DFT (r2SCAN) gives Lu1 O4 Sb1 (I4₁md) a shear elastic modulus of 74 GPa and a Young's modulus of 195 GPa. DFT (r2SCAN) predicts that Cs4 La1 P4 Ta1 (I222) has a mean atomic volume of 40.1 Å^3/atom. DFT (PBEsol) predicts that 2H-carborundum (P6₃mc) (-1.2% axial strain in the [0001] direction) has a wavenumber of the lowest-lying optical phonon at the Brillouin zone centre (negative if imaginary) of 252.7 cm^-1, a κ_l,avg (300 K) of 530.4 W/(m·K), an in-plane (⊥ c) lattice thermal conductivity at 300 K of 555.5 W/(m·K), a κ_ph ∥ c at 300 K of 480.0 W/(m·K) and an average κ_L at 300 K (isotopically pure) of 601.9 W/(m·K). Experiment gives unstrained SiC (4H, P63mc) a thermal conductivity of 345 W/(m K) (single crystal, along c, 300 K, semi-insulating). Experiment gives unstrained SiC (phase not stated) a thermal conductivity of 4.9 W/(cm K), or 490 W/(m K) (300 K). Experiment gives unstrained SiC (α, P63mc) a thermal conductivity of 490 W/(m K) (in the basal plane). MACE-MPA-0 (machine-learned potential) predicts that Al8 In3 Pb1 (P3̄m1) (remark: doubtful: it relaxed to a cell whose proportions differ from the given one's by over 8%) has a G_H of 9.91 GPa, a Young's modulus (Voigt–Reuss–Hill average) of 27.91 GPa, an elastic modulus C11 of 59.52 GPa, an elastic modulus C12 of 40.53 GPa, an elastic modulus C13 of 47.70 GPa and an elastic modulus C33 of 70.69 GPa. AM05 predicts that Br1 Cl1 Co1 H4 O2 (Cm) (↑↓↑↓ spin stacking of (001) planes) has a maximum spin magnetic moment on a single atom of 2.412 μ_B. DD-r2SCANH with spin-orbit coupling predicts that Ga1 I1 Se1 (Pmn2₁) has a calculated energy band gap of 2.39 eV. r2SCAN+rVV10 gives Nd1 Sb4 Sn4 (P3̄m1) a mass density of 6.73 g/cm³ and a total DOS at the Fermi energy of 0.289 per eV per atom. DFT (LDA) predicts that CaF₂ (calcium difluoride) (Fm3̄m) (-2% (001) biaxial strain) has a calculated energy band gap of 7.10 eV. As measured, unstrained CaF2 (Fm-3m) has a band gap of 12.0 eV. r2SCAN+D4 gives As1 Pt1 Y1 (P6₃/mmc) an E_f of -1.39 eV/atom. DFT (r2SCAN) predicts that H2 O6 Te1 Zr1 (R3̄) (at 16 gigapascals) has a volume change of -6.096 %. PET-MAD-S 1.6 (machine-learned potential) gives N2 Nb1 Ti1 (P3̄m1) a wavenumber of the lowest-lying optical phonon at the Brillouin zone centre (negative if imaginary) of 139.7 cm^-1. DFT (LDA) gives an isolated sheet of SnO (tin(II) oxide) (Pmn2₁) (1-layer-thick film) (remark: doubtful: it relaxed to a cell whose proportions differ from the given one's by over 8%) a cleavage energy of 0.39 J/m2. DFT (r2SCAN) gives Pd1 Si1 Ta4 (P4/mcc) a mass density of 14.28 g/cm³, an energy relative to competing phases of 111 meV per atom, an energy of cohesion of 7.10 eV/atom and a total DOS at the Fermi energy of 0.96 per eV per atom. DFT (r2SCAN) gives HfMoC2 (P-4m2) a DOS near E_F (about ±0.2 eV) of 0.463 states/eV per atom and an average Fermi velocity of 4.214 10⁵ m/s. DFT (PBE) gives Ba2 Mg2 O10 Ti3 (P4/mmm) a net magnetization of 0.00 μ_B/atom. DFT (PBEsol) predicts that ordered Sc₀.₅Al₀.₅YN₂ (Cmmm) has a wavenumber of the lowest-lying optical phonon at the Brillouin zone centre (negative if imaginary) of -214.9 cm^-1.